First-principles data

| crystal | space group | case | method | remark | result | experiment |
|---|---|---|---|---|---|---|
| FO₄PW | C2/c | - | r2SCAN+U | - | electron density of states mass 4.4 m_e; effective density of conduction states at 300 K 2.3e+20 per cm³; distance to the next conduction band of its spin 0.00 eV; hole mass 11 m_e; hole density of states mass 7.9 m_e; effective density of valence states at 300 K 5.6e+20 per cm³ | - |
| AsBaCsS₄ | Pnma | - | HSE06 hybrid DFT | - | calculated band gap 2.9 eV | band gap = 2.91 eV (orthorhombic, TlEuPS4 type, powder, 300 K, UV-vis diffuse reflectance) |
| BiRhZr₆ | Pm3̄ | - | r2SCAN meta-GGA | - | nearest neighbours (Zr–Zr) 2.65 Å; nearest neighbours (Zr–Rh) 3.08 Å; nearest neighbours (Zr–Bi) 3.13 Å | - |
| GaIrNiV | I4̄m2 | - | r2SCAN meta-GGA | - | log moment slope with log volume 1.34; hydrostatic bulk modulus 230 GPa | - |
| InTeI | P21/c | - | r2SCAN+rVV10 and r2SCAN | - | strongest infrared line 150 cm-1; strongest infrared line's intensity 92.9 km/mol; total infrared intensity 272 km/mol; highest polar longitudinal frequency 199 cm-1 | - |
| Au₂CaO₁₆S₄ | C2/m | free carriers (electrons) | HSE06 + SOC | The electrons are so heavy that they may hop rather than move in bands, which the calculation assumes | Seebeck coefficient at 900 K (doping 1e+18 per cm³) -829 μV/K; Seebeck coefficient at 900 K (doping 1e+19 per cm³) -630 μV/K; Seebeck coefficient at 900 K (doping 1e+20 per cm³) -432 μV/K; Seebeck coefficient at 900 K (doping 1e+21 per cm³) -234 μV/K | - |
| In₃S₆Sb | P2₁/m | free carriers (electrons) | HSE06 + SOC | - | Seebeck coefficient at 900 K (doping 1e+18 per cm³) -678 μV/K; Seebeck coefficient at 900 K (doping 1e+19 per cm³) -479 μV/K; Seebeck coefficient at 900 K (doping 1e+20 per cm³) -284 μV/K; Seebeck coefficient at 900 K (doping 1e+21 per cm³) -116 μV/K | - |
| BaCr₂O₈Zn | R3̄ | at 600 K | r2SCAN meta-GGA | - | cubic forces at classical thermal displacements percent of harmonic 20; four phonon percent of heat carrying phonons scattering 20; tunnelling percent of conductivity 38 | - |
| BrH₂I₃Pr₂ | P3m1 | - | r2SCAN+rVV10 | - | formation energy -1.5 eV/atom | - |
| Lu₅SSe₄ | I4/mmm | -3% biaxial strain in the (001) plane, other dimensions held | r2SCAN meta-GGA | - | calculated band gap 0.0 eV | - |
| åkermanite (dicalcium magnesium disilicate) | - | - | rVV10 | - | bulk modulus 93 GPa | bulk modulus = 99 GPa (powder, synchrotron X-ray diffraction below about 1.7 GPa) |
| Fe₂VW | P4/mmm | - | r2SCAN meta-GGA | - | elastic constant (C11) 289 GPa; elastic constant (C12) 109 GPa; elastic constant (C13) 135 GPa; elastic constant (C33) 282 GPa; elastic constant (C44) 101 GPa; elastic constant (C66) 84.8 GPa | - |
| ScZrRhIr | F-43m | - | r2SCAN meta-GGA | - | states at Fermi level with spin-orbit coupling 0.64 per eV per atom; cohesive energy with spin-orbit coupling 6.30 eV/atom | - |
| Au₂La₃O | C2/c | - | r2SCAN meta-GGA | - | electrons per atom (filled shells, O 2p) 4.6; band centre from the Fermi level (filled shells, O 2p) -5.27 eV | - |
| Al(111)/Ca-ended CaZrO₃(010) (orthorhombic perovskite type) interface | - | - | r2SCAN+rVV10 with HSE06 band edges | - | electron barrier 0.87 eV | - |
| Fe₃Ga₂ | R3̄m | - | PET-OMat-S (machine-learned potential) | - | lowest optical phonon at the zone centre (negative if imaginary) 144.6 cm⁻¹ | - |
| Pb₂SrTe₃ | P3̄m1 | on the lattice of SrSn2Te3 | PET-OMat-S (machine-learned potential) | - | shear modulus (Hill average) 20.89 GPa; Young's modulus (Hill average) 53.77 GPa; elastic constant C11 68.84 GPa; elastic constant C12 22.69 GPa; elastic constant C13 34.79 GPa; elastic constant C33 56.72 GPa | - |
| W(111)/single-layer MoSe₂ junction | - | - | r2SCAN+rVV10 | - | unrelaxed work of separation 1.98 J/m²; spacing 1.96 Å; work function of the contact 4.18 eV | - |
| La₃Mg₃Y₂ | Immm | - | r2SCAN meta-GGA | - | plasma frequency 2.47 eV; rms Fermi velocity 2.53 ×10⁵ m/s; resistivity times mean free path 22.1 ×10⁻¹⁶ Ω m²; lowest plasma frequency 1.87 eV; highest plasma frequency 2.86 eV; resistivity times mean free path along best axis 16.2 ×10⁻¹⁶ Ω m² | - |
| C₁₆H₁₀CdCl₂N₁₀S₂ | P1̄ | - | r2SCAN+rVV10 | - | electrons per atom (filled shells, H 1s) 0.7; band centre from the valence band top (filled shells, H 1s) -6.50 eV; electrons per atom (filled shells, S 3p) 4.4; band centre from the valence band top (filled shells, S 3p) -1.80 eV; electrons per atom (filled shells, Cl 3p) 5.1; band centre from the valence band top (filled shells, Cl 3p) -3.10 eV | - |
| HfGeO4 | I41/a | +4.5% shear strain between [110] and [001] | HSE06 hybrid DFT | - | calculated smallest direct gap 6.365 eV; energy relative to the unstrained cell 5.145 meV/atom; shear stress 3.812 GPa | - |
| Ag₃Au₃Cu₂ | Immm | - | r2SCAN meta-GGA | - | colour CIELAB (L*) 88; colour CIELAB (a*) 4; colour CIELAB (b*) 16; colour CIELAB (C*) 17 | - |
| N₃NpSr | C2/m | - | r2SCAN shifted to the HSE06 gap | - | calculated onset above band gap 0.20 eV; onset of direct absorption at 10 per μm 1.53 eV; direct absorption at 589 nm 16 per μm; efficiency of an ideal solar cell 0.5 μm thick by direct absorption 27.8 % | - |
| HgSe₂SnTe₂Zn | P4̄2₁m | temperature: 300 | Boltzmann equation in PET-MAD, on a structure that the potential relaxed and DFT didn't | - | share of the lattice thermal conductivity that is tunnelling between modes at 300 K by the Boltzmann equation in a learned potential 5.87 %; share of the heat-carrying phonons' scattering that is by four-phonon collisions at 300 K by the Boltzmann equation in a learned potential 13.8 %; free path beyond which half of the heat is carried at 300 K by the Boltzmann equation in a learned potential 36.0 nm; lattice thermal conductivity along a at 300 K by the Boltzmann equation in a learned potential 1.32 W/(m K); lattice thermal conductivity along b at 300 K by the Boltzmann equation in a learned potential 1.32 W/(m K); lattice thermal conductivity along c at 300 K by the Boltzmann equation in a learned potential 1.08 W/(m K) | - |